Calculated properties

Sr4P2BrCl (P2/m) by r²SCAN+rVV10 -> energy above the ground-state hull 9 meV atom⁻¹, cohesive energy E_c 4.11 eV/atom, density 3.60 g/cc
monoclinic Sn5Co2Sc4 (P2/m) by r²SCAN -> density of states at the Fermi level with spin-orbit coupling 0.40 per eV per atom
cubic PaScRa2O6 (Fm-3m) by r²SCAN -> Sc 3d orbital occupancy per atom 1.2, occupied Sc 3d band centre relative to the VBM -2.16 eV, Pa 6d orbital occupancy per atom 1.8, occupied Pa 6d band centre relative to the VBM -2.66 eV, Pa 5f orbital occupancy per atom 1.6, occupied Pa 5f band centre relative to the VBM -1.48 eV
MgIn2O4 (P4122), holes by HSE06 + spin-orbit coupling -> Seebeck coefficient (1e+18 cm⁻³ doping, 900 K) 860 uV/K, Seebeck coefficient (1e+19 cm⁻³ doping, 900 K) 662 uV/K, Seebeck coefficient (1e+20 cm⁻³ doping, 900 K) 463 uV/K, Seebeck coefficient (1e+21 cm⁻³ doping, 900 K) 265 uV/K
triclinic C28H24N6 (P-1) by r²SCAN + spin-orbit coupling -> spin splitting of the valence band 0.00 meV, valence-band spin-splitting coefficient α 0.00 eV Å, magnitude of the conduction-band spin splitting 0.00 meV, spin-splitting strength α in the conduction band 0.00 eV Å
trigonal Cu2AgK3Br8 (P-3m1) by r²SCAN+rVV10 -> magnetic moment per atom 0.0 μB/atom
monoclinic HgMgCl4 (C2/m) by r²SCAN + spin-orbit coupling -> spin splitting of the valence band 0.00 meV, valence-band spin-splitting coefficient α 0.00 eV Å, magnitude of the conduction-band spin splitting 0.00 meV, spin-splitting strength α in the conduction band 0.00 eV Å
tetragonal CuCaSeF (P4/nmm) by r²SCAN -> elastic stiffness constant C11 145 GPa, elastic stiffness constant C12 35.2 GPa, elastic stiffness constant C13 52.9 GPa, elastic stiffness constant C33 99.1 GPa, elastic stiffness constant C44 34.4 GPa, elastic stiffness constant C66 26.1 GPa
orthorhombic AgNaSb2 (P2_12_12_1) by HSE06 -> calculated band gap 0.6 eV
pyrite-type MgO2, H interstitial defect, Δμ from equilibrium with the host's decomposition products by r²SCAN with HSE06 band edges (remark: further charges may be stable) -> formation energy at the VBM for charge state 0 0.75 eV, formation energy at the VBM for charge state -1 3.18 eV
Lu2Ti2O7(110) (Fd-3m) on a SrV2O6(001) (Pnma) substrate by r²SCAN+rVV10 -> ideal work of separation 0.971 J m-2, shortest interfacial contact distance 2.15 Å, interface dipole barrier 0.0648 eV
triclinic Cr4OF11 (P1) by r²SCAN+U -> modulus of rigidity (G) 50.9 GPa, Young's modulus 114 GPa, lateral contraction ratio ν 0.12, density 3.93 g/cc, bulk modulus of elasticity 45.2 GPa, universal anisotropy index (5G_V/G_R + K_V/K_R − 6) 2.6
YNbCo2Sb2 (Pmn21) by r²SCAN -> electron effective mass 1.50 m_0
monoclinic VLa2Te5 (Pm) by r²SCAN+rVV10 -> density 6.57 g/cc, energy relative to competing phases 74 meV atom⁻¹, cohesive energy E_c 4.55 eV/atom, DOS at the Fermi level 0.30 per eV per atom
orthorhombic Ga8Ag3Mg3 (Immm) by r²SCAN -> ΔH_f -0.1 eV/atom
SrB5O7F3 (Cmc21) by r²SCAN -> elastic stiffness constant C11 201 GPa, elastic stiffness constant C12 3.4 GPa, elastic stiffness constant C13 11.7 GPa, elastic stiffness constant C22 85.9 GPa, elastic stiffness constant C23 7.4 GPa, elastic stiffness constant C33 60.8 GPa
monoclinic Cr2ScAgO7 (C2) by r²SCAN+U -> elastic stiffness constant C11 137 GPa, elastic stiffness constant C12 70.9 GPa, elastic stiffness constant C13 78.4 GPa, elastic stiffness constant C22 122 GPa, elastic stiffness constant C23 88.7 GPa, elastic stiffness constant C33 151 GPa
ZrHfO4 (Pc), complex of Ga substituting for Hf and Al substituting for Hf, alloy with ordered site occupancy by HSE06 -> binding energy E_b for E_F at midgap (isolated defects minus complex) 0.14 eV
rhombohedral ZrI2 (R-3) by r²SCAN+D3(BJ) -> density 5.607 g/cc, average nearest-neighbor distance ⟨d_NN⟩ 2.891 Å, unit cell dimension a 14.58 Å, c-axis length 9.993 Å, minimum Zr–neighbor distance d_min 2.875 Å
tetragonal WTa2Zr (P4/mmm) by r²SCAN -> L* 79, redness (a*) 1, CIELAB yellow-blue coordinate b* 3, C*_ab 3
CaSn(PO4)2 (C2/m), holes by r²SCAN + spin-orbit coupling -> maximum PF/τ at 300 K 14 ×10¹⁰ W/(m K² s), maximum PF/τ at 600 K 23 ×10¹⁰ W/(m K² s), maximum PF/τ at 900 K 26 ×10¹⁰ W/(m K² s)
orthorhombic HfPbS3 (Pnma) by HSE06 + spin-orbit coupling -> intrinsic conductivity normalised by the relaxation time τ at 900 K 3.5e-05 ×10¹⁸ per Ω m s
trigonal ZnCa2BaSi2O8 (P-3m1) by rigid-ion Morse (force field) -> softest optical mode frequency at q = 0 (negative if unstable) -174.8 cm⁻¹
tetragonal Pd6FeTi (P4/mmm) by r²SCAN -> bulk modulus B_0 191 GPa
tetragonal Mn2LaSi2B (P4/mmm), (101) facet, half a plane of MnB termination above Si by r²SCAN -> change in distance of the outermost Mn atoms from the slab midplane on relaxation -0.08 Å, change in distance of the outermost B atoms from the slab midplane on relaxation 0.01 Å
triclinic Ca2BaGe3O9 (P-1) by r²SCAN -> calculated direct band gap 4.05 eV
orthorhombic Mg2AlO5B (Pbam), ion: Mn2+ by a hybrid's calculation of manganese's light (HSE06 ΔSCF on r²SCAN+U's structure, scaled to measurement) -> E_em(Mn²⁺) 1.46 eV
tetragonal YC2 (I4/mmm) by r²SCAN (remark: without LO-TO splitting) -> maximum zone-center phonon frequency (no LO-TO splitting) 1678 cm⁻¹
Ca4CuIn3 (P4/mmm) by r²SCAN -> intraband plasma frequency 5.35 eV, Fermi-surface rms average of v_F 7.56 ×10⁵ m/s, ρλ 14.5 ×10⁻¹⁶ Ω m², minimum plasma frequency 4.69 eV, plasma frequency along the direction where it is highest 5.65 eV, product of bulk resistivity and mean free path (ρ_0λ) along the optimal axis 12.8 ×10⁻¹⁶ Ω m²
triclinic Fe3Sr4O10 (P-1) by r²SCAN+U -> onset of opposite-spin states below the top of the valence band 0.59 eV, fully spin-polarised energy range at the bottom of the conduction band 0.81 eV
triclinic Li2Rb2SiO4 (P-1), N substituting for O, 2i site at (0.14, 0.36, 0.61), under the growth conditions most favorable for the defect by r²SCAN with HSE06 band edges -> formation energy at the VBM for charge state +2 0.65 eV, formation energy at the VBM for charge state +1 1.02 eV, formation energy at the VBM for charge state 0 1.80 eV, formation energy at the VBM for charge state -1 4.71 eV
triclinic C38H20N4O2 (P-1) by r²SCAN+rVV10 -> V_zz at the O nucleus 16.7 ×10²¹ V/m², η_Q(O) 0.47, modulus of the oxygen nuclear quadrupole coupling e²Qq/h 10.3 MHz, highest zero-field quadrupole resonance frequency of the O nuclei 2.98 MHz